Rubidium
First ionization energy: 4.18 eV

Neon
First ionization energy: 21.56 eV